* MgSnN2 (space group I-42d): B1WC calculated band-gap energy 2.10 eV [experiment: MgSnN2 (alloy, Fm-3m): band gap 2.3 eV]
* BaNi₂P₄ (space group Fddd, no. 70): r2SCAN calculated band-gap energy 0.00 eV
* CsYHgBr6 (space group P312), at 3 GPa: evGW@r2SCAN calculated band-gap energy 4.49 eV
* Cs₂AmO₄ (space group I4/mmm, no. 139): r2SCAN calculated band-gap energy 0.38 eV
* LaPtGeN (space group P4/nmm, no. 129): vdW-DF3-opt2 calculated band-gap energy 0.00 eV
* InPS₄ (space group I222, no. 23): GLLB-SC calculated band-gap energy 3.73 eV [experiment: InPS4 (I-4): band gap 3.44 eV]
* AuAgCl₆ (space group R-3, no. 148), biaxially strained by -1.5% in the (0001) plane: N12 calculated band-gap energy 0.50 eV
* SrLuO4 (space group Cm): HSE06 (remark: doubtful: a missing or small moment may come from starting with too little spin, or none) calculated band-gap energy 0.00 eV
* Cs₃Rb₂NpS₆ (space group C2/m, no. 12): HSE06 calculated band-gap energy 1.88 eV
* ordered VPtSe₃.₅Te₀.₅ (space group P3m1, no. 156), ferromagnetic order: HSE06+D3(BJ) calculated band-gap energy 0.00 eV
* ordered AlP₀.₅As₀.₅ (space group R3m, no. 160): GW (G0W0@r2SCAN) calculated band-gap energy 2.22 eV
* FrGa(SeO4)2 (space group C2/m): HSE06 calculated band-gap energy 5.01 eV
* YIG (Y₃Fe₅O₁₂) (space group Ia-3d, no. 230): HSE06+D3 calculated band-gap energy 3.19 eV [experiment: band gap 2.8 eV]
* CsZn₂BO₃Cl₂ (space group R32, no. 155), biaxially strained by -1% in the (0001) plane: PBEsol calculated band-gap energy 3.85 eV
* Cd₂HgSTe₂ (space group P3m1, no. 156): MS-PBEl calculated band-gap energy 0.00 eV
* Ba₂MnS₃F₂ (space group Pnma, no. 62): HSE06 calculated band-gap energy 0.76 eV